First-principles data

| Compound | Symmetry | System | expt. | Functional | Cell volume per atom [A^3/atom] |
|---|---|---|---|---|---|
| BeSe4Zn3 | P-43m | - | - | r²SCAN+rVV10 | 21.0 |
| PtRu3Si4Y2 | P-4m2 | - | - | DFT (r2SCAN) | 16.6 |
| PbCl2-type S2Th | - | - | volume = 22.25 Å³/atom (diffraction) | BLYP | 24.1 |
| Ge3Ti2Zn | Amm2 | -1% (100) biaxial strain | - | HSE12s | 15.3 |
| O4ScY | Cm | external pressure of 6 GPa | - | DFT (r2SCAN) | 11.3 |
| N3Sc4Sn2 | P-3m1 | - | - | DFT (r2SCAN) | 15.2 |
| C3Lu4S3Sc2 | C2/c | - | - | DFT (r2SCAN) | 16.8 |
| Sr2SbBr | I41/amd | - | - | hybrid DFT (HSE06) | 36.8 |
| Ge2NNi2Sr2 | C2/m | - | - | DFT (r2SCAN) | 19.2 |
| CuPd2Ta | Fmmm | - | - | DFT (r2SCAN) | 14.6 |
| B4Mn3O12Tl | C2 | - | - | r²SCAN+U | 10.0 |
| Ag2BaF2Se2Sr | P4mm | - | - | DFT (r2SCAN) | 21.3 |